DFT results

Task: estimate the MACE-MPA-0 (machine-learned potential) result for Ti<sub>3</sub>Co<sub>5</sub>Al<sub>4</sub> [Pmm2].
Answer: volume 13 Å³/atom

Q: What does PET-OMAD-S (machine-learned potential) give for rock-salt ZnO [Fm-3m]?
A: The volume is 10 Å³/atom.
Experimentally, ZnO (P63mc) has a volume of 11.90 Å³/atom (293 K, diffraction).

Q: What does r2SCAN meta-GGA give for Ag5Zn3 [P4/mmm]?
A: The volume is 16 Å³/atom.

Q: What does r2SCAN meta-GGA give for TiRu<sub>5</sub> [P-62m]?
A: The volume is 14 Å³/atom.

Q: What does r²SCAN+rVV10 give for RbK3Ag2Bi2 [Pm]?
A: The volume is 36 Å³/atom.

Task: estimate the r2SCAN meta-GGA result for VGaSn [Pnma].
Answer: volume 19 Å³/atom

Q: What does r²SCAN+rVV10 give for YNi<sub>2</sub>Ga [Pnma]?
A: The volume is 16 Å³/atom.

Task: estimate the r²SCAN+rVV10 result for C<sub>15</sub>H<sub>9</sub>I<sub>2</sub>N [P-1].
Answer: volume 12 Å³/atom

Q: What does r2SCAN meta-GGA give for Li3DyP2 [P-3m1]?
A: The volume is 16 Å³/atom.

Q: What does HSE12 give for Ta<sub>4</sub>CuNiAl<sub>4</sub> [Amm2]?
A: The volume is 15 Å³/atom.

Task: estimate the AM05 result for LaSbS<sub>2</sub>Br<sub>2</sub> [P2<sub>1</sub>/c].
Answer: volume 29 Å³/atom
In experiments on it, the volume is 28.48 Å³/atom (diffraction).

Q: What does GAM give for Ni3Sn4 [C2/m]?
A: The volume is 18 Å³/atom.
When Ni3Sn4 (C2/m) is measured, the volume is 17.86 Å³/atom (diffraction).